Computed values

- TaMn$_{2}$B$_{4}$ (space group #71): r2SCAN maximum local magnetic moment 2.35 Bohr magnetons, magnetisation μ$_{0M}$ 0.88 T, unsigned degree of spin polarisation at E$_{F}$ 20 %, E(lowest non-FM order) − E(FM) 61 meV per magnetic atom
- NiZrSe$_{5}$ (space group #31): HSE06+D3 (remark: the magnetic order is undecided) maximum local magnetic moment 1.46 Bohr magnetons, magnetisation μ$_{0M}$ 0.00 T, E(lowest non-FM order) − E(FM) -28 meV per magnetic atom
- BaMnSbSe$_{4}$ (space group #5): r2SCAN maximum local magnetic moment 4.25 Bohr magnetons, magnetisation μ$_{0M}$ 0.00 T, E(lowest non-FM order) − E(FM) -19 meV per magnetic atom
- Nb$_{2}$OTe$_{2}$ (space group #11): r²SCAN+rVV10 (remark: the magnetic order is undecided) maximum local magnetic moment 0.13 Bohr magnetons, magnetisation μ$_{0M}$ 0.01 T, unsigned degree of spin polarisation at E$_{F}$ 15 %
- rock-salt EuO: r2SCAN maximum local magnetic moment 6.64 Bohr magnetons, magnetisation μ$_{0M}$ 2.54 T, unsigned degree of spin polarisation at E$_{F}$ 84 %, E(lowest non-FM order) − E(FM) 44 meV per magnetic atom [expt.: ordered moment = 6.9 μB (rock salt, for Eu), saturation magnetisation = 2.413 T (NaCl type)]
- BaLaSi2 (space group Cmcm): r2SCAN maximum local magnetic moment 0.08 Bohr magnetons, magnetisation μ$_{0M}$ 0.00 T, unsigned degree of spin polarisation at E$_{F}$ 0.00 %
- SrRu$_{2}$O$_{4}$ (space group #11): r2SCAN (remark: the magnetic order is undecided) maximum local magnetic moment 0.76 Bohr magnetons, magnetisation μ$_{0M}$ 0.26 T, unsigned degree of spin polarisation at E$_{F}$ 100 %, E(lowest non-FM order) − E(FM) 1 meV per magnetic atom
- YAuRu$_{2}$O$_{6}$ (space group #8): r2SCAN (remark: the magnetic order is undecided) maximum local magnetic moment 1.33 Bohr magnetons, magnetisation μ$_{0M}$ 0.07 T, unsigned degree of spin polarisation at E$_{F}$ 17 %, E(lowest non-FM order) − E(FM) -3 meV per magnetic atom
- CrVO4-type VPO$_{4}$ (space group #63): r²SCAN+U maximum local magnetic moment 1.52 Bohr magnetons, magnetisation μ$_{0M}$ 0.00 T, E(lowest non-FM order) − E(FM) -22 meV per magnetic atom [expt.: ordered moment = 0.8 μB (for V, at 2 K, by neutron diffraction, on a powder)]
- BaY$_{3}$InSi$_{2}$ (space group #26): r2SCAN (remark: the magnetic order is undecided) maximum local magnetic moment 0.13 Bohr magnetons, magnetisation μ$_{0M}$ 0.03 T, unsigned degree of spin polarisation at E$_{F}$ 31 %
- Sr$_{7}$LaTi$_{6}$V$_{2}$N$_{16}$ (space group #99): r2SCAN (remark: the magnetic order is undecided) maximum local magnetic moment 0.65 Bohr magnetons, magnetisation μ$_{0M}$ 0.05 T, unsigned degree of spin polarisation at E$_{F}$ 34 %, E(lowest non-FM order) − E(FM) 2 meV per magnetic atom
- Pt2TiGe (space group Pmm2): r2SCAN (remark: the magnetic order is undecided) maximum local magnetic moment 0.06 Bohr magnetons, magnetisation μ$_{0M}$ 0.01 T, unsigned degree of spin polarisation at E$_{F}$ 1 %, E(lowest non-FM order) − E(FM) 1 meV per magnetic atom